Reported measurements

ZnO (wurtzite, P63mc, 4 atoms per cell, synthetic) | experimental | cell volume V 47.58 Å³, or 11.90 Å³ per atom
CeSi2Au2 (I4/mmm, 10 atoms per cell, diffraction) | experimental | cell volume V 191.6 Å³, or 19.16 Å³ per atom